Computed values

| Formula | Symmetry | Method | Result | experiment |
|---|---|---|---|---|
| skippenite (Bi2Se2Te) | R-3m, rhombohedral | evGW0@r2SCAN | computed band gap 1.10 eV | Bi2Se2Te (alloy, R-3m): band gap 0.25 eV (ARPES at 10-80 K) |
| olivine Mg2O4Si | - | r2SCAN | rms displacement at 298 K (O, a) 0.074 Å; rms displacement at 298 K (O, b) 0.071 Å; rms displacement at 298 K (O, c) 0.066 Å | - |